First-principles data

Cs3RuO2 (P42/mnm) by r2SCANh => enthalpy of formation -0.9 eV per atom
MnSnVCl6 (P-31c) by r2SCAN+U+rVV10 => net spin moment 0.0 μ_B/atom
Cd5Se3Te2(010) slab (R3m), slab thickness = 8.8 Å by HISS => calculated band gap Eg 2.4 eV; vs measured: CdSe0.6Te0.4 (hexagonal, P63mc): band gap = 1.55 eV (film, optical absorption)
BiIn3Te2 (I4/mmm) by r2SCAN+rVV10 => width of the hyperbolic region 0.00 eV, interband ε2 averaged over 800–2500 nm 19
Sr(N3)F (P21/m) by r2SCAN shifted to the HSE06 gap => calculated blueshift of the absorption onset from the bandgap 0.33 eV, lowest photon energy with direct absorption coefficient α_dir ≥ 10 μm⁻¹ 6.09 eV, direct absorption coefficient at 589 nm 0.00 per μm, ideal solar cell efficiency for a 0.5 μm thick absorber with direct absorption only 0.0 %
tetragonal AlInP2 (100) [zincblende (110)]/trigonal SrMg2N2 (0001) interface by r2SCAN+rVV10 => interfacial work of separation 0.928 J m⁻², shortest interatomic distance across the interface 1.84 Å, interface dipole potential step ΔV 1.75 eV
RuSb(010) slab (Pnma), slab thickness = 9.5 Å by DFT-PBEsol => calculated band gap Eg 0.0 eV; vs measured: bulk RuSb (Pnma): band gap = 0 eV (a metal, no gap)
La6AgAl (I4/mmm) by DFT-r2SCAN => electric field gradient (EFG) Vzz at silver nuclei -1.92 ×10²¹ V/m², EFG asymmetry parameter η at the Ag site 0.00, electric field gradient (EFG) Vzz at aluminum nuclei -1.02 ×10²¹ V/m², EFG asymmetry parameter η at the Al site 0.00, unsigned quadrupole coupling constant (QCC) of Al 3.62 MHz, frequency of the uppermost Al NQR line 1.09 MHz
ScTaO4 (Pnc2), neutral oxygen vacancy (VO), O-rich growth conditions, 4c site at fractional coordinates (0.19, 0.21, 0.29) by DFT-r2SCAN => formation energy before relaxation 6.88 eV, change in net magnetic moment 0.0 μB
Pa2Se4I (Ima2) by DFT-HSE06 => calculated Eg (direct) 1.35 eV
SrCa2N2(11-20) slab (P-3m1), slab thickness = 7.9 Å by r2SCAN+rVV10 => surface electron affinity 2.0 eV
C5H5N6NaO (P21/c) by r2SCAN+rVV10 shifted to the HSE06 gap => refractive index at 589 nm at 5° to the c axis 1.50, principal refractive index at 589 nm (axis close to the bc-plane normal) 1.86, b-axis refractive index at 589 nm 2.01
SrLaPS (R3m) by r2SCAN+SOC => calculated band gap Eg 1.2 eV
WCo5Ir2B2 (C2/m) by DFT-r2SCAN => calculated density 13.52 g/cm^3, decomposition energy (negative if stable) 122 meV per atom, cohesive energy of the solid 5.93 eV per atom, density of states at the Fermi level 0.65 per eV per atom
CaZrP2O8 (C2/m) by HSE06+BSE => ground-state direct-exciton binding energy 1.024 eV, excitation energy of the lowest-lying bright excitonic state 4.649 eV, real part of the complex refractive index at 589 nm with excitonic effects 1.834
PaSe2BrCl (P-1) by r2SCAN+rVV10 => shortest Se–Se bond length 2.35 Å, shortest Pa–Cl distance 2.76 Å, shortest Pa–Br distance 2.91 Å
4H-ZnS (P63mc), temperature: 300 by DFT-r2SCAN => κL along c at 300 K (r2SCAN-BTE) 30.05 W/mK; vs measured: ZnS (sphalerite, F-43m): thermal conductivity = 26.6 W/(m K) (single crystal, 273 K)
F-43m CuI(110) on P63/mmc MoSe2(0001), fit 2 by r2SCAN+rVV10 => interfacial work of separation 0.212 J m⁻², shortest interatomic distance across the interface 3.73 Å, interface dipole potential step ΔV -0.167 eV
RbH2SeI (Pmma) by r2SCAN+rVV10 => in-plane electron effective mass 0.44 m_0, DOS effective mass md* of the conduction band 0.39 m_0, Nc at 300 K 6.2e+18 cm⁻³, spacing of the two lowest CBs 0.48 eV, mh* 1.2 m_0, in-plane hole effective mass 1.6 m_0
Nb4CrMoB4 (P4/m) by SCAN+rVV10 (remark: doubtful: it includes the strain energy of another functional's geometry) => enthalpy of formation -0.7 eV per atom
V2W2Mo5 (P-1) by DFT-r2SCAN => g(EF) 0.47 per eV per atom
MgTa2O6 (Pbcn) by r2SCAN shifted to the HSE06 gap => n(0) 2.04, high-frequency relative permittivity 4.16, real part of the complex refractive index at 589 nm 2.08, long-wavelength Δn 0.067, birefringence value (Δn) at λ = 589 nm 0.072, Abbe's number 38; vs measured: MgTa2O6 (P42/mnm): refractive index = 2.18 (along c, direct focusing in a polarizing microscope)
VNi9Zn2 (P4/mmm) by r2SCAN + SOC => orbital moment μL of V for spins parallel to the c axis -0.002 μB, local orbital moment on V for spin quantisation along the a axis -0.001 μB
CaFe2O4-type BaGd2O4, at T = 600 K by DFT-r2SCAN => median MFP of heat-carrying phonons 12 nm, median velocity of the phonons responsible for heat conduction 2.4 km s⁻¹, median phonon lifetime (heat-carrying modes) 4.7 ps